According to DFT (PBEsol), Zr3SiO8 (I-42m, tetragonal) (remark: doubtful: two programs disagree under PBEsol) has a mean phonon thermal conductivity κph at a temperature of 300 K of 3.647 W/m-K, a κL (⊥ c, 300 K) of 3.902 W/m-K, a c-axis lattice thermal conductivity at 300 K of 3.138 W/m-K and a directionally averaged lattice thermal conductivity at 300 K without isotope scattering of 3.662 W/m-K.

At the PET-OMat-S (machine-learned potential) level, InGaZnO4 (R3m) (-2% biaxial strain in the (0001) plane) shows a mean phonon thermal conductivity κph at a temperature of 300 K of 19.23 W/m-K, a κL (⊥ c, 300 K) of 23.40 W/m-K, a c-axis lattice thermal conductivity at 300 K of 10.88 W/m-K and a directionally averaged lattice thermal conductivity at 300 K without isotope scattering of 19.74 W/m-K.

In the lab, MgO (Fm-3m) shows a thermal conductivity of 52 W/(m K) (300 K, handbook value) and a thermal conductivity of 40 W/(m K) (ceramic, 293 K, dense). In the lab, MgO (cubic, Fm-3m) shows a thermal conductivity of 36 W/(m K). At the DFT (PBEsol) level, wurtzite MgO (P63mc) shows a mean phonon thermal conductivity κph at a temperature of 300 K of 97.59 W/m-K, a κL (⊥ c, 300 K) of 88.57 W/m-K, a c-axis lattice thermal conductivity at 300 K of 115.6 W/m-K and a directionally averaged lattice thermal conductivity at 300 K without isotope scattering of 107.2 W/m-K.

At the PET-OMat-S (machine-learned potential) level, zinc blende beryllium monosulfide (F-43m, cubic) (-0.5% equibiaxial strain in (111)) shows a mean phonon thermal conductivity κph at a temperature of 300 K of 175.1 W/m-K, a κL (⊥ c, 300 K) of 171.8 W/m-K, a c-axis lattice thermal conductivity at 300 K of 181.6 W/m-K and a directionally averaged lattice thermal conductivity at 300 K without isotope scattering of 189.9 W/m-K.